DFT-r2SCAN predicts that BaNd2PdO5 (P4/mbm) (at 300 K) has a third-order force as a percentage of the second-order force for classical thermal displacements of 15, a percent of heat-carrying phonon scattering due to four-phonon processes of 11 and a coherences' conductivity κ_C as a percentage of total lattice thermal conductivity of 14.

OFR2 predicts that LaRhGa (#189) has an average volume per atom of 20.3 A^3/atom.

DFT-HSE06 predicts that C4H4O4 (P21/c) has a calculated minimum direct band gap of 4.52 eV and a calculated band gap with SOC of 4.45 eV.

r²SCAN and r²SCAN+rVV10 predicts that tetradymite (Bi₂Te₂S) (#166) has an ion-clamped dielectric constant of 17.8, an ionic part of the relative permittivity of 42.2, a refractive index (RI) of 4.22, a linear birefringence of 0.953, a reflectance R (hν < E_g) of 0.380 and an electronic polarizability of 32.3 Å³ per formula unit.

r²SCAN+D4 gives Bi₂Se₂S (#166) a heat of formation of -0.45 eV per atom.

r²SCAN+rVV10 gives the (001) surface of BaPd2SnBi (P21/m) (ending in Pd over 2 Bi and, on the other side, ending in Ba over Sn) a mean E_surf of 1.04 J m⁻² and a mean surface stress (f_xx + f_yy)/2 (tension positive) of 0.1 N/m.

DFT-r2SCAN predicts that La₂Tm₃Ru₂ (#15) (remark: 4f levels left out) has a calculated bandgap energy of 0.00 eV.

r²SCAN with HSE06 band edges gives Tm on Ac's site in TmAcWO6 (P312) a luminescence band width at 300 K for capture of an electron by the defect with charge +1 of 0.72 eV.

r²SCAN+rVV10 gives P3221 SiO2(10-10) on Fm-3m ZrO2(110) a minimum interfacial distance of 1.62 angstrom.

r²SCAN+rVV10 predicts that CrHf3Se8 (R-3m) has a K_0 of 34 GPa.

r²SCAN+rVV10 predicts that Fe(110)/YOF(0001) (rhombohedral oxyfluoride type) (remark: this method failed a lab check: a work of adhesion's change between two substrates) has an interfacial work of separation of 0.56 J m⁻², a work of adhesion (limited to the metal's work of cohesion) of 0.56 J m⁻² and an equilibrium wetting angle θ_eq of 143 degrees.

r²SCAN + SOC predicts that Sr11InSb9 (Iba2) has a magnitude of the valence-band spin splitting of 0.00 meV, an energy separation of the spin-split conduction bands of 6 meV and a k-linear conduction-band spin-splitting coefficient of 0.10 eV Å.

r²SCAN + SOC gives Ba₂CoPaO₆ (#225) a magnitude of the valence-band spin splitting of 0.00 meV, a spin-splitting coefficient α_VB of 0.00 eV Å, an energy separation of the spin-split conduction bands of 0.00 meV and a k-linear conduction-band spin-splitting coefficient of 0.00 eV Å.

DFT-r2SCAN gives chalcopyrite GaAlP₂ a G of 54.4 GPa, an E-modulus of 136 GPa, a Poisson's ratio (μ) of 0.25, a mass density of 3.23 g/cm^3, a bulk modulus B of 89.2 GPa and an A_U of 0.47.

r²SCAN+rVV10 gives Cs₃Pm₂BiSe₆ (#12) a heat of formation of -1.67 eV per atom.

As measured, GaPO4 (P3121) has a band gap of 7.1 eV. DFT-HSE06 predicts that alpha-GaPO4 (P3121) has a calculated minimum direct band gap of 6.80 eV.